DFT results

Crystal, Space group, Case, Theory, Remark, Result, experiment
MgMo2O7, P21/c, "neutral Mo vacancy, site 4e at 0.29 0.13 0.13, Mo-rich", r2SCAN, -, defect formation energy 11.12 eV, -
Cs3CdGaTe4, P2_12_12_1, -, HSE06, -, net moment 0.00 μB per atom, -
Ag3(SO4)F, P-43m, -, r2SCAN, -, electron Frohlich coupling 2.32; electron polaron binding 92 meV; electron polaron mass 0.68 m_e; hole Frohlich coupling 4.18; hole polaron binding 170 meV; hole polaron mass 3.8 m_e, -
LiB3O5(100)/MgMoN2(0001) stack, -, -, r²SCAN+rVV10, -, work of separation 2.11 J/m²; shortest distance across 1.43 Å; interface dipole -0.15 eV, -
Ru2PdPt3, P4/mmm, -, r2SCAN, -, net moment 0.28 μB per atom, -
V4W3Ru2, P-3m1, -, r2SCAN, -, plasma frequency 4.42 eV; rms Fermi velocity 4.27 ×10⁵ m/s; resistivity times mean free path 12.2 ×10⁻¹⁶ Ω m²; lowest plasma frequency 3.92 eV; highest plasma frequency 5.28 eV; resistivity times mean free path along best axis 9.82 ×10⁻¹⁶ Ω m², -
C18H12P4, P-1, P = 3 GPa, HLE17, -, hole mass (harmonic mean over directions) 0.775 m_e, -
BaSrCu2Se2F2, P4mm, "Ba on Sr's site, in the growth that favours it most", r²SCAN with HSE06 band edges, -, formation energy with Fermi level in mid gap 0.19 eV, -
La4SnPSe2, P2/m, -, r²SCAN+rVV10, -, absorption of a small sphere in water (400 to 700 nm) 14 μm²/μm³; absorption of a small sphere in water (700 to 1350 nm) 8.1 μm²/μm³, -
LaAgAuGe2, I-4m2, -, r2SCAN, -, energy of formation -0.59 eV per atom, -
Cu2GaAlSe2S2, P1, -, HSE06, -, mean distance from S to its 4 nearest neighbours 2.305 Å, -
CdZn2STe2, C222, -, r2SCAN, -, volume 24.7 Å³ per atom, -
Ba2BiCuO6, I4/mmm, -, r2SCAN, -, states at the Fermi level per eV per atom of its element (Ba 5d) 0.002; states at the Fermi level per eV per atom of its element (Bi 6s) 0.008; states at the Fermi level per eV per atom of its element (Bi 6p) 0.001; states at the Fermi level per eV per atom of its element (Cu 3d) 0.039; states at the Fermi level per eV per atom of its element (O 2p) 0.082, -
LiInSe2, Pna21, "F on Se's site, site 4a at 0.08 0.12 0.37", r²SCAN+rVV10 with HSE06 band edges, -, emission width at 300 K (hole capture at charge -1) 0.48 eV, -
C10H6AgNO2, C2/c, -, r²SCAN+rVV10, -, hole mass (at 11° from [10−1]) 20 m_e; hole mass (along b) 39 m_e, -
Ca(OH)Cl, P63mc, interstitial O, r²SCAN with HSE06 band edges, further charges may be stable, zero phonon line (hole capture at charge -2) 3.59 eV; relaxation energy (hole capture at charge -2) 1.53 eV; mean phonon energy (hole capture at charge -2) 42 meV; lower bound on the Huang Rhys factor (hole capture at charge -2) 36.4; emission peak if radiative (hole capture at charge -2) 2.06 eV, -
NaTbO2, I4_1/amd, -, r2SCAN, 4f levels left out, energy above hull 0.0 meV/atom; density 6.46 g/cm³, -
YbMn2Sb2, P-3m1, -, HSE06, -, calculated band gap 0.61 eV, "band gap = 0.4 eV (single crystal, thermal activation of resistance)"
Zr5Ge2Sb, I4/mcm, -, r2SCAN, -, volume 20.6 Å³ per atom, -
Mn5VCl12, C2/m, -, r²SCAN+U+rVV10, -, electron mass within layers 1.2 m_e; electron density of states mass 4.1 m_e; effective density of conduction states at 300 K 2e+20 per cm³; distance to the next conduction band of its spin 0.05 eV; distance to the conduction bottom of the other spin 0.39 eV; hole mass 31 m_e, -
strontium orthogermanate (Sr2GeO4), P2_1/c, "Cl-for-O substitution, Wyckoff 4e, x = 0.14, y = 0.17, z = 0.14", r²SCAN with HSE06 band edges, -, unpaired electrons (charge +1) 0.00; unpaired electrons (charge 0) 1; unpaired electrons (charge -1) 0.00, -
Ca2Ir2Si, C2/c, -, r2SCAN, -, absorption of a small sphere in water (400 to 700 nm) 13 μm²/μm³; absorption of a small sphere in water (700 to 1350 nm) 6.6 μm²/μm³, -
CaAlSi, P6_3/mmc, -, r2SCAN, -, energy of formation -0.45 eV per atom, -
Zr4Co2In5, P2/m, -, r²SCAN+rVV10, -, density 7.96 g/cm³; energy above competing phases -5 meV/atom; cohesive energy 4.70 eV/atom; states at Fermi level 0.33 per eV per atom, -
IrO2(110)/K2PdCl4(001) stack, -, -, r²SCAN+rVV10, -, shortest distance across 2.67 Å; interface dipole 1.84 eV, -
BaNi2Al3, Cmcm, -, r2SCAN, -, absorption of a small sphere in water (400 to 700 nm) 17 μm²/μm³; absorption of a small sphere in water (700 to 1350 nm) 6.3 μm²/μm³, -
K3Cu2Cl6, Immm, -, HSE06, -, calculated band gap 0.00 eV, -
MnSc3Se6, R-3, -, r2SCAN, -, energy above hull 109 meV/atom; cohesive energy 4.61 eV/atom; density 4.60 g/cm³, -
InBiSe2, Pm, -, LDA, doubtful: it includes the strain energy of another functional's geometry, energy relative to the R3m order with 40% unlike pairs 37.52 meV/atom, -
Sn2Ge, C2/m, (312) surface plane, r2SCAN, -, work function 4.20 eV, -
CsCo2PdBr8, R-3, -, r²SCAN+U+rVV10, -, magnetisation 0.17 T, -
Ni3FeTe4, P-43m, -, r2SCAN, -, "sizes of spin moments (with spin-orbit coupling, Fe) 2.92 μB", -